Simulation summary

With r²SCAN, we obtain for cesium iron oxide (Cs$_{6}$Fe$_{2}$O$_{5}$) in C2/m a volume of 25.8 Å³ per atom. With r²SCAN, we obtain for LiPdGa$_{2}$ intermetallic in Fm$\bar{3}$m a ρ of 7.36 g/cc, a formation energy with respect to competing phases of 2 meV/atom and a total density of states (TDOS) at E$_{F}$ of 0.20 per eV per atom. With r²SCAN, we obtain for ordered CsGa$_{0.5}$Al$_{0.5}$H$_{2}$ in Amm2 a volume of 23.1 Å³ per atom. With GGA-PBEsol, we obtain for tantalum (Ta) in Im$\bar{3}$m a bulk modulus B$_{0}$ of 211 GPa. In the lab, it shows a bulk modulus of 200 GPa. Calculations on zirconium silicide (Zr$_{3}$Si) in Pm$\bar{3}$m with GGA-PBE yield a N(E) within ~0.2 eV of E$_{F}$ of 1.011 states/eV per atom and a mean Fermi velocity ⟨v$_{F}$⟩ of 3.698 10⁵ m/s. With GGA-PBEsol, we obtain for Rb3Au7 in Cmmm a ρ of 10.12 g/cc and a total density of states (TDOS) at E$_{F}$ of 0.23 per eV per atom. With GGA-PBEsol, we obtain for Mo6PbS8 in R-3 (-1.2% biaxial strain in the (0001) plane) a lattice constant a of 8.972 Å, a cell parameter along the c axis of 11.51 Å, a ρ of 6.450 g/cc, an avg. NN distance r$_{NN}$ of 2.419 Å, a shortest Mo nearest-neighbour distance of 2.371 Å and a distance from molybdenum to the furthest atom in its first coordination sphere of 2.762 Å. In experiments on unstrained Mo6PbS8 (R-3), a = 9.198, c = 11.442 Å (diffraction). In experiments on unstrained Mo6PbS8 (Chevrel, R-3), the density is 6.18 g/cm³. With LAK, we obtain for rhombohedral potassium niobate in R3m (biaxial ε$_{∥}$ = -0.75%, (0001) plane) a volume of 13.2 Å³ per atom. When unstrained KNbO3 (P4mm) is measured, the volume is 12.98 Å³/atom (diffraction). Calculations on Sr3Al2Si2 in Immm (on the lattice of Ba3Al2Si2) with GGA-PBEsol yield a N(E) within ~0.2 eV of E$_{F}$ of 0.311 states/eV per atom. Calculations on thallium lead zirconium selenide (Tl$_{2}$PbZrSe$_{4}$) in C2/c with HSE yield a calculated smallest direct gap of 1.73 eV. With GGA-PBE, we obtain for cesium chromium bromide (Cs$_{3}$Cr$_{2}$Br$_{9}$) in R3m a calculated smallest direct gap of 1.62 eV. Calculations on SnSi3 in R3m (on the lattice of GeSi3) with GFN1-xTB (tight binding) yield a lowest optical phonon frequency at Γ (imaginary shown as negative) of 26.64 1/cm.